In the lab, VN (Fm-3m) shows a shear modulus of 159 GPa (isotropic average) and a Young's modulus of 380 GPa (cubic, 298 K). In the lab, VN (Fm-3m) shows a Poisson's ratio of 0.256 (film, VRH average of measured elastic constants) and a C11 of 533 GPa (film, line-focus acoustic microscopy). In the lab, VN (cubic, Fm-3m) shows a C12 of 121 GPa (epitaxial single-crystal film on MgO(001), 1.2 um thick, SAW velocity directional variation). Calculations on rock-salt vanadium(III) nitride with HSE06+D3 yield a G$_{iso}$ of 210 GPa, a polycrystalline Young's modulus E of 507 GPa, an isotropic Poisson's ratio of 0.209, an elastic tensor component C$_{11}$ of 732 GPa, an elastic tensor component C$_{12}$ of 69.8 GPa and an elastic tensor component C$_{13}$ of 69.8 GPa.